DFT results

CaAu2In3 (space group Pmc21) was studied in r2SCAN, where its density of states at the Fermi level with spin-orbit coupling equals 0.31 per eV per atom. Within r2SCAN, orthorhombic ordered PdIn₀.₅Ga₂.₅ (space group #71) is found to have a formation energy from the elements of -0.29 eV per atom. monoclinic NbO₂ (space group #14) was studied in r2SCAN, where its electronic density of states at the Fermi level N(EF) equals 0.073 per eV per atom. Within r2SCAN, orthorhombic Hf₂In₃ (space group #43) is found to have a hafnium 5d density of states at the Fermi energy per eV per hafnium atom of 0.75, an indium 5s density of states at the Fermi energy per eV per indium atom of 0.017 and an indium 5p density of states at the Fermi energy per eV per indium atom of 0.13. tetragonal PdSe (space group #84) was studied in HSE06, where its calculated smallest direct band-gap energy Eg,dir equals 0.69 eV, its bandgap calculated with spin–orbit coupling (SOC) equals 0.29 eV and its calculated Eg^dir (with SOC) equals 0.68 eV. When it is measured, the band gap is 0.2 eV (thermal gap). rhombohedral KBe₂(BO₃)F₂ (space group #155) was studied in r²SCAN shifted to the HSE06 gap, where its static refractive index n(0) equals 1.46, its high-frequency relative permittivity equals 2.13, its real refractive index (589 nm) equals 1.47, its static electronic birefringence equals 0.045, its birefringence value (Δn) at λ = 589 nm equals 0.046 and its Abbe no. equals 100. Measurements on it find a refractive index of 1.487 (at 400 nm, in the basal plane) and a size of the birefringence of 0.088 (at 400 nm, optically negative). Within r²SCAN+rVV10 with HSE06 band edges, a trigonal Cs₂PtC₂ (10-10)/orthorhombic As₂O₅ (100) heterostructure is found to have a valence band step from As₂O₅ to Cs₂PtC₂ of 2.18 eV and a conduction band step from As₂O₅ to Cs₂PtC₂ of -0.0943 eV. Within r2SCAN, tetragonal Sr₂Pt₃ZnGa₄ (space group #115) is found to have an imaginary part of the interband dielectric function at 3 eV of 6.1 and an imaginary part of the interband dielectric function at 5 eV of 6.0. tetragonal Ca₂NiCu₃Sb₄ (space group #115) was studied in r2SCAN, where its formation energy from the elements equals -0.43 eV per atom. monoclinic Sm(SO₄)(OH) (space group #14) (temperature: 300 K) was studied in r2SCAN, where its phonon thermal conductivity along the a axis equals 3.0 W m⁻¹ K⁻¹, its lattice thermal conductivity along the b axis equals 2.1 W m⁻¹ K⁻¹ and its c-axis lattice thermal conductivity equals 2.3 W m⁻¹ K⁻¹. A (10-14)-oriented surface of ilmenite CdSnO₃ (space group #148) (O-terminated, with 2 O beneath, from the bulk band edges) was studied in r2SCAN, where its surface ionization energy equals 7.46 eV. Within r2SCAN, triclinic BaBi₆O₄(PO₄)₄ (space group #2) is found to have an E_above_hull of 0.0 meV per atom, an atomisation energy per atom of 4.87 eV per atom, a ρ_calc of 7.00 g/cc and a DFT+SOC formation energy of -1.994 eV per atom.